At the PET-OMat-S (machine-learned potential) level, orthorhombic ZnMgSSe in Pmm2 ((010)-plane biaxial strain: +1.6%) shows an average volume per atom of 24 Å3/atom.
According to DFT (PBE), the (010) face of orthorhombic PtK in Cmcm has a vacuum work function of 2.0 eV.
At the r2SCAN meta-GGA level, fcc Ir in Fm-3m shows a resistivity ρ at 300 K of 5 μΩ cm. In experiments on it, the resistivity is 5.1 μΩ cm (295 K, residual resistivity subtracted).
According to HSE06 hybrid DFT, orthorhombic Ti16SrBa15O48 in Imm2 has a theoretical bandgap of 3.6 eV.
At the HSE06 hybrid DFT level, trigonal CuLu2AgSe4 in P3m1 shows a theoretical min. direct gap of 2.40 eV, a volumetric mass density of 7.15 g/cm^3 and a formation energy with respect to competing phases of 4 meV per atom.
At the DFT (PBEsol) level, rhombohedral Sb in R-3m (-1% biaxial strain in the (0001) plane) shows an average volume per atom of 30 Å3/atom. In experiments on unstrained Sb (R-3m), the volume is 30.14 Å³/atom (diffraction).
At the r2SCAN+rVV10 level, BiBeCl5 in P-1 shows a theoretical min. direct gap of 4.20 eV.
According to DFT (PBE), the RhBe (B2) phase at Be richness 0.7 has a Φ_avg of 4.24 eV and an average surface stress σ_s of -0.647 N/m.